Calculated properties

When Ta₂Fe₄GaAl (P4/mmm, tetragonal) is calculated with r2SCAN, the cell volume per atom is 12.6 Å^3/atom. We ran r2SCAN+rVV10 on Hg₆As₂BrCl₂ (P-1, triclinic) and found that its cell volume per atom is 27.5 Å^3/atom. As measured, Ge2ON2 (Cmc21) has a volume of 13.68 Å³/atom (diffraction). We ran r2SCAN on Ge2ON2 (Cc) and found that its cell volume per atom is 13.3 Å^3/atom. When GaVF₅ (C2/c, monoclinic) is calculated with r2SCAN+U, the cell volume per atom is 12.3 Å^3/atom. When Cu₅Si₂S (P2₁/m, monoclinic) is calculated with r2SCAN, the cell volume per atom is 14.0 Å^3/atom. We ran PBEsol on BaGeS₂O₈ (R-3m, rhombohedral) and found that its cell volume per atom is 12.8 Å^3/atom. We ran r2SCAN on Cu₇Au₄Ge (P-1, triclinic) and found that its cell volume per atom is 14.4 Å^3/atom. When Rb₃KSe₂ (P-4m2, tetragonal) is calculated with HSE06, the cell volume per atom is 42.4 Å^3/atom.